CdLi2P2Zn (R3m) by DFT (r2SCAN) -> heat of formation -0.60 eV per atom
Ru2GaAl2 (I4/mmm), wavelength: 633, thickness: 10 by DFT (r2SCAN) -> a* -1, colour coordinate b* 3, C* value in CIELAB colour space 3, solar-weighted absorptance of a planar surface 53 %, luminous transmittance in daylight (10 nm film) 28 %, width of the photon-energy interval showing hyperbolic behaviour 0.57 eV
SmCo2Ge2 (I4/mmm) by DFT (PBE) -> heat of formation -0.60 eV per atom
titanium oxyfluoride (P4mm) by rev-vdW-DF2 -> net spin moment 0.00 μB per atom
Mg2N3Ta (C2/m) by DD-RSH-CAM with spin-orbit coupling -> calculated VBM–CBM gap 2.35 eV
CaF2-type platinum dialuminide, (110)-plane biaxial strain: +4.5% by DFT (PBEsol) (remark: doubtful) -> elastic strain energy 27.73 meV per atom
CaO6SrTe2 (P-1) by DFT (r2SCAN) -> electronic contribution to the dielectric constant from r2SCAN 3.92
CaYIr4 (F-43m) by DFT (r2SCAN) -> net spin moment 0.00 μB per atom
O3-NaO2Rh (R-3m) by HSE06@PBE -> calculated VBM–CBM gap 3.05 eV; vs experimental value: band gap = 1.8 eV (298 K, UV-vis diffuse reflectance)
clausthalite (lead selenide) by PET-OMAD-S (machine-learned potential) -> K_0 48 GPa; vs experimental value: bulk modulus = 54.1 GPa
Mo6S8Sr (R-3) by DFT (r2SCAN) -> net spin moment 0.12 μB per atom
ILa2Os2 (P63/mmc) by r2SCAN+rVV10 -> heat of formation -0.66 eV per atom
Ga2SSe (Pnma) by r2SCAN+D4 -> volumetric mass density 4.47 g/cm3, energy relative to the most stable decomposition products 6 meV per atom
AsO6Sb3 (P21) by DFT (PBE) -> calculated smallest direct gap 3.53 eV
Pd3Sb (I-4) by DFT (r2SCAN) -> volumetric mass density 10.75 g/cm3, energy relative to the most stable decomposition products 52 meV per atom, cohesive energy per atom 4.09 eV per atom, total density of states (TDOS) at E_F 0.33 per eV per atom
perovskite sodium manganese trifluoride by r2SCAN+U -> calculated VBM–CBM gap 3.89 eV
AlCWZr (P-6m2) by DFT (PBEsol) -> cell volume per atom 14.7 Å³/atom
Fe2Na3O5 (P-1) by r2SCAN+U -> largest local moment 3.96 Bohr magnetons, J_s 0.00 T, FM stabilisation energy against the most favourable competing order -6 meV per magnetic atom
rhombohedral tungsten disulfide, atomically thin sheet, 4 layers thick by r2SCAN+D3(BJ)-ATM -> cleavage energy E_cl 0.33 J/m2
Li2Mg2AuCd5 (R-3m) by r2SCAN, from the optical spectrum -> free-carrier plasma frequency ω_p 7.11 eV
As4Ba3Si2 (C2/c) by r2SCAN+rVV10 -> heat of formation -1.00 eV per atom
BeNi3 (P4/mmm) by r2SCAN, from the elastic constants -> longitudinal sound velocity v_l (polycrystalline average) 6.64 km/s, polycrystalline transverse sound velocity 3.69 km/s, θ_D from the elastic constants C_ij 571 K
YMg3 (Pm-3m) by DFT (PBE) -> energy relative to the most stable decomposition products 16 meV per atom
SrCu4Sn2 (I4/mcm) by DFT (PBE) -> cell volume per atom 19.1 Å³/atom
AlB2-type LuB2 (P6/mmm) by PET-OMAD-S (machine-learned potential) -> minimum optical phonon frequency ω_min at the Γ point (imaginary modes negative) 236.2 cm⁻¹
Cu3SSe2 (Amm2) by phonons alone in PBEsol, at 300 K -> electron mean free path λ (300 K) 8.6 nm
zinc tin phosphide (R3m) by DFT (r2SCAN) -> net spin moment 0.00 μB per atom
Cs2F6LuRb (P21/c) by DFT (r2SCAN) -> high-frequency relative permittivity 2.14, minimum optical phonon frequency at q = 0 32 cm⁻¹, highest zone-centre vibrational frequency including the LO shift 483 cm⁻¹
magnesium chlorite (C2/c) by hybrid DFT (HSE06) -> calculated VBM–CBM gap 4.04 eV
YInAl2O6 (R3) by DFT (PBE) -> heat of formation -2.66 eV per atom
V3W (Fm-3m) by PW91 -> cell volume per atom 14.2 Å³/atom
CrFeLi2O4 (Pmm2) by r2SCAN+U -> volumetric mass density 4.33 g/cm3, energy relative to the most stable decomposition products 33 meV per atom